Simulation summary

| Compound | Symmetry | System | observed | Theory | Result |
|---|---|---|---|---|---|
| Cs2TeAt4I2 | I4/mmm | - | - | r²SCAN+rVV10 | ρ_calc 5.92 g/cm^3; energy above the convex hull of competing phases 1 meV atom⁻¹ |
| Ni3Al4(001) | C2/m, no. 12 | 4.5 Å thin film | - | GGA-PBEsol | surface energy γ 1.64 J/m² |
| rock-salt strontium telluride | - | -2% uniaxial strain parallel to [001] | unstrained SrTe (Fm-3m): smallest direct gap 3.6 eV (optical spectroscopy) | DFT-LDA | calculated Eg (direct) 2.245 eV |
| Hf3ZrO8 | P-42m, no. 111 | - | - | GGA-PBEsol | static dielectric constant κ 60.8 |